DFT results

Crystal	Symmetry	System	Method	Remark	E_form [eV/atom]	measured
NpRu2Si2	I4/mmm	-	r2SCAN meta-GGA	-	-0.86	-
hexagonal calcium rhodium boride CaRhB	P6₃/mmc	-	r2SCAN meta-GGA	-	-0.50	-
cubic Li-Zr-Pd-Tl compound LiZrPdTl	F4̄3m	-	r2SCAN+rVV10	-	-0.47	-
Ca4Te3Se	Pm-3m	-	DFT (PBEsol)	-	-1.72	-
Y2Rh3Si	P63/mmc	-	r2SCAN+rVV10	-	-0.97	-
tetragonal Na₃BN₂	P4₂/mnm	-	r2SCAN meta-GGA	-	-0.62	-
WMoGe4	P4/mmm	-	r2SCAN meta-GGA	-	0.01	-
monoclinic HgBa₂O₂I₂	C2/m	-	r2SCAN+rVV10	-	-2.05	-
orthorhombic Ca2Si	Pnma	-	r2SCAN meta-GGA	-	-0.55	formation enthalpy = -168 kJ/mol (powder, 298 K, Knudsen effusion mass spectrometry and microbalance)
AgBr2	C2/m	-	vdW-DF3-opt2	-	-0.23	-
cubic rubidium antimonide	-	-	r2SCAN+rVV10	-	-0.52	-
tetragonal Zr-Ti-Al compound Zr₅TiAl₂	I4/mmm	-	r2SCAN meta-GGA	-	-0.28	-
LuCu3Ga2	Cmmm	-	r2SCAN meta-GGA	-	-0.38	-
hexagonal silver copper sulfide AgCu₃S₅	P6̄m2	-	r2SCAN+rVV10	-	-0.15	-
KTlVO4	P-3m1	no spin	r2SCAN+U	-	-1.98	-
orthorhombic NbO₂I	Pnma	-	r2SCAN+rVV10	-	-2.23	-
orthorhombic titanium molybdenum boride TiMoB₄	Immm	-	r2SCAN meta-GGA	-	-0.74	-
cementite-type triiron boride	-	-	DFT (PBE)	-	-0.22	-
monoclinic VSBr₃	P2/c	-	r2SCAN+U+rVV10	-	-0.68	-
tetragonal Mn-Cu-Cd-In compound MnCuCdIn	P4mm	-	r2SCAN meta-GGA	doubtful: it includes the strain energy of another functional's geometry	0.06	-
monoclinic Sr₂CN₂Cl₂	C2/m	-	r2SCAN meta-GGA	-	-1.82	-
TaIr2Zn	I4/mmm	-	DFT (PBEsol)	-	-0.55	-
LaAl2Ge2	P-3m1	-	DFT (PBE)	-	-0.47	-
tetragonal strontium palladium sulfide SrPdS₂	P4/mbm	-	r2SCAN meta-GGA	-	-1.36	-